DFT results

CaAu1.5Zn0.5 [Imma], statistically disordered mixed crystal by r2SCAN -> heat of formation -0.7 eV/atom
P-phase NaNbO3 by BLYP -> heat of formation -2.7 eV/atom; vs experiment: formation enthalpy -1299 kJ/mol (orthorhombic perovskite, powder, 298 K, oxide melt solution calorimetry with thermochemical cycle)
cubic SrTiO3 [Pm-3m] by r2SCAN -> heat of formation -3.5 eV/atom; vs experiment: formation enthalpy -1672.4 kJ/mol (298 K)
MgCdZn3O5 [R3m] by LDA (remark: doubtful: it includes the strain energy of another functional's geometry) -> heat of formation -1.8 eV/atom